Within r²SCAN, a (110)-oriented surface of Bi2Pd (Fm-3m) (d_slab = 9.5 Å) is found to have a vacuum work function of 4.2 eV.
TaNbRhPt (Pmmm) was studied in r²SCAN, where its absolute value of eQV_zz/h at the niobium nucleus equals 6.04 MHz, its highest Nb NQR frequency equals 0.975 MHz and its zz component of the Rh electric-field-gradient tensor in its principal axis system equals -1.26 ×10²¹ V/m².
Cd3Te2S (Imm2) (carriers: holes) was studied in PBEsol, with the gap widened to HSE06's, where its high-frequency dielectric constant with the band gap corrected to the HSE06 value equals 6.8 and its static dielectric constant ε0 with a scissor correction to the HSE06 gap equals 10.6.
Te2O3F2 (P-1) (under biaxial strain of -1% in the (001) plane) was studied in PET-MAD-S 1.6+D3(BJ) (machine-learned potential), where its lowest optical phonon frequency at Γ (imaginary shown as negative) equals 77.64 cm-1.
La2Rh3AgSb4 (P-4m2) was studied in r²SCAN, where its atomic volume equals 22 Å3/atom.
Ce2CoNiN (P4/mmm) was studied in PBEsol, where its bulk modulus B equals 125 GPa.
The (100) surface of CuZrF6 (C2/m) (8.6 Å film) was studied in r2SCAN+rVV10, where its highest spin magnetic moment among all atomic sites equals 0.812 Bohr magnetons.
Na2PbGeBr6 (R3) was studied in r2SCAN+rVV10, where its atomic volume equals 31 Å3/atom.
Within HSE06, Al2V2BO8 (P21) (remark: the magnetic order is undecided) is found to have a maximum local magnetic moment of 1.40 Bohr magnetons, a magnetisation μ0M of 0.30 T and a magnetic energy difference ΔE = E_other − EFM (lowest-energy other order) of 0.0 meV per magnetic atom.
CaLu2O4 (Cmcm) was studied in r²SCAN, where its B/G equals 2.04, its longitudinal sound velocity equals 5.40 km s⁻¹, its transverse elastic wave velocity vt equals 2.94 km s⁻¹, its average speed of sound equals 3.28 km s⁻¹, its Debye characteristic temperature equals 412 K and its minimum phonon thermal conductivity equals 1.1 W/(m·K).
Sc2MgPd3 (P-3m1) was studied in r²SCAN, where its absorption cross section per particle volume (C_abs/V) for a small sphere immersed in water, 400 to 700 nm equals 33 μm²/μm³ and its absorption cross section per particle volume (C_abs/V) for a small sphere immersed in water, 700 to 1350 nm equals 3.8 μm²/μm³.
Zr substituting for Y in YPdGe2 (P21/m) (1 in 8) was studied in r²SCAN, where its lattice parameter along the a axis equals 3.966 angstrom, its lattice parameter b equals 4.226 angstrom, its cell parameter along the c axis equals 9.345 angstrom, its average distance from the dopant site to its 14 nearest neighbors equals 3.229 angstrom and its per-atom volume change ΔV/V0 equals -1.296 %.
LiAgGa2Te4 (I-4) (for T = 300 K) was studied in r2SCAN+rVV10, where its phonon frequency below which 50% of the heat is carried for a grain size of 100 nm equals 32 cm-1 and its phonon frequency below which 90% of the heat is carried for a grain size of 100 nm equals 77 cm-1.
HfZr3V4Ge4 (I4mm) was studied in PET-MAD-S 1.6 (machine-learned potential), where its heat of formation equals -0.7 eV/atom.
MgO (R-3m) was studied in r²SCAN, where its specific heat at constant volume at 298 K equals 0.914 kJ/(kg K).
chalcopyrite CdSnP2 (under biaxial strain of +2% in the (100) plane) was studied in PET-OMat-S (machine-learned potential), where its strain-induced change in total energy equals 5.094 meV/atom and its average of the two in-plane principal stresses (tension taken as positive) equals 1.492 GPa.
Measurements on ZnGaGeN3 (alloy, P63mc) find a band gap of 3.03 eV (diffuse reflectance). Within HSE06, ZnGaGeN3 (Pna21) is found to have a calculated smallest direct band-gap energy Eg,dir of 3.17 eV, a calculated band gap with SOC of 3.17 eV, a mass per unit volume of 6.08 g/cm³ and a decomposition energy ΔEd (compound minus competing phases) of 4 meV/atom.
SrBi2O6 (P-31m) was studied in r²SCAN, where its heat of formation equals -1.5 eV/atom.
Within r2SCAN+U, Na3Mn2PuO6 (C2/m) is found to have an atomic volume of 12 Å3/atom.
Within the RPA on the bulk modulus (on r2SCAN's orbitals), LaPdCu2 (Pmma) is found to have a RPA bulk modulus of 100 GPa.
Y3NS3 (P21/c) was studied in r2SCAN + spin-orbit coupling, where its valence-band spin-splitting energy equals 0.00 meV, its k-linear spin-splitting coefficient of the valence band equals 0.00 eV Å, its CB spin splitting equals 0.00 meV and its spin-splitting parameter α of the conduction band equals 0.00 eV Å.
SrAs2O6 (P-31m) was studied in derived from HSE06, and from the study of self-trapping (r2SCAN, with the carrier's self-interaction removed), with any spin-orbit correction, where its calculated Eg (incl. any SOC shift) − small electron polaron level depth equals 3.52 eV.
In0.8125Al0.125Ga0.0625As/AlAsSb (81.25% Sb) on a (001) InAs substrate was studied in HSE06 + spin-orbit coupling, where its band offset CBM(AlAs0.1875Sb0.8125) − CBM(In0.8125Al0.125Ga0.0625As) equals 1.136 eV, its band offset VBM(In0.8125Al0.125Ga0.0625As) − VBM(AlAs0.1875Sb0.8125) equals -0.136 eV, its calculated band gap of In0.8125Al0.125Ga0.0625As equals 0.472 eV and its calculated band gap of AlAs0.1875Sb0.8125 equals 1.472 eV.
Within r²SCAN, Ca5Ge3F (I4/mcm) is found to have a calcium 3d density of states at the Fermi energy per eV per calcium atom of 0.27, a germanium 4s density of states at the Fermi energy per eV per germanium atom of 0.002, a germanium 4p density of states at the Fermi energy per eV per germanium atom of 0.75 and a fluorine 2p density of states at the Fermi energy per eV per fluorine atom of 0.008.